DFT results

Within GGA-PBEsol, Al2Ga2Sc3N7 (R-3m) (remark: doubtful) is found to have a static dielectric constant ε0 of 47. Within r²SCAN, YHSe (P-6m2) is found to have a static dielectric constant ε0 of 14. Lu2TeSeH2 (P-6m2) (2/2 superlattice) was studied in GGA-PBEsol (remark: doubtful), where its static dielectric constant ε0 equals 16. InYTe3 (Ama2) was studied in r2SCAN and r2SCAN+rVV10, where its static dielectric constant ε0 equals 12. Within r²SCAN, Y2Si2O7 (P21/m) is found to have a static dielectric constant ε0 of 9. Li4AgNBr2 (R-3m) (using the NaLi4NBr2 cell parameters) was studied in r²SCAN (remark: doubtful), where its static dielectric constant ε0 equals 12. Within GGA-PBEsol, lanthanum lutetium oxide (Pmn21) is found to have a static dielectric constant ε0 of 28. When LaLuO3 (perovskite, Pnma) is measured, the static permittivity is 22 (single crystal). In2Sc2YN5 (Cm) (+3% isotropic strain within the (001) plane) was studied in r²SCAN, where its static dielectric constant ε0 equals 82. Within r2SCANh, VSbO5 (Cc) is found to have a static dielectric constant ε0 of 14. Within r2SCAN and r2SCAN+rVV10, 1T-HfSe2 (P-3m1) is found to have a static dielectric constant ε0 of 31. Experiment gives HfSe2 (P-3m1) a static permittivity of 38.2 (in the basal plane, infrared reflectivity). Within N12, PbOsNbLi (F-43m) (using the LiNbOsSn cell parameters) is found to have a static dielectric constant ε0 of 44. Within r2SCAN+U and HSE06, Ag2Co3F8 (C2/m) is found to have a static dielectric constant ε0 of 7. CoP2 (P21/c) was studied in r²SCAN, where its static dielectric constant ε0 equals 30. Zn2Sn3SeSTe3 (Cm) (using the Pb3Zn2SeSTe3 cell parameters) was studied in GGA-PBEsol (remark: doubtful), where its static dielectric constant ε0 equals 22. Within r2SCAN and r2SCAN+rVV10, C2H9N4NaO3S (P-1) is found to have a static dielectric constant ε0 of 4. ZnSn2PbS4 (Cm) was studied in GGA-PBEsol (remark: doubtful), where its static dielectric constant ε0 equals 34. AuScBa2O4 (P4/mmm) was studied in DFT-LDA, where its static dielectric constant ε0 equals 20. RhBaO6I (P312) was studied in GGA-PBEsol, where its static dielectric constant ε0 equals 11. Ag2SiS3 (Cmc21) was studied in r²SCAN, where its static dielectric constant ε0 equals 9. Within r²SCAN, BaCrO4 (P21/c) is found to have a static dielectric constant ε0 of 9. rutile germanium dioxide (P42/mnm) (uniaxial strain ε = +2% along [110]) was studied in r2SCAN+D3(BJ), where its static dielectric constant ε0 equals 14. As measured, unstrained GeO2 (P42/mnm) has a static permittivity of 14.5 (single crystal, in the basal plane, infrared reflectance). CsNa4H5 (C2/m) was studied in r²SCAN, where its static dielectric constant ε0 equals 10. Sr2CrTaO6 (I4/m) was studied in r2SCAN+U and HSE06, where its static dielectric constant ε0 equals 21. IrNbSi (F-43m) was studied in GGA-PBEsol (remark: doubtful), where its static dielectric constant ε0 equals 30.